Calculated properties

At the RPBE level, Si2ON2 (disilicon dinitride oxide) (space group Cmc21, no. 36) shows an atomic volume of 12 Å³ per atom. Experimentally, Si2ON2 (Cmc21) has a volume of 11.81 Å³/atom (diffraction). At the hybrid DFT (HSE06) level, YCo3B2 (space group P6/mmm, no. 191) shows an atomic volume of 11 Å³ per atom. In experiments on it, the volume is 11.18 Å³/atom (diffraction). At the r²SCAN+rVV10 level, LaBiRuO5 (space group P4/nmm, no. 129) shows an atomic volume of 17 Å³ per atom. At the vdW-DF3-opt2 level, C28H16N2 (space group C2/c, no. 15) (at 6 GPa) shows an atomic volume of 8 Å³ per atom. In the lab, C28H16N2 (C2/c) at ambient pressure shows a volume of 10.38 Å³/atom (190 K, diffraction). At the r²SCAN+rVV10 level, Bi3Se2S2 (space group C2/m, no. 12) shows an atomic volume of 29 Å³ per atom. According to r²SCAN+U, Mg3VO4 (space group R-3m, no. 166) has an atomic volume of 9 Å³ per atom. At the DFT (r2SCAN) level, LaY2Ag (space group P4mm) shows an atomic volume of 30 Å³ per atom. At the DFT (r2SCAN) level, BaNi3Se4 (space group P21/c, no. 14) shows an atomic volume of 22 Å³ per atom.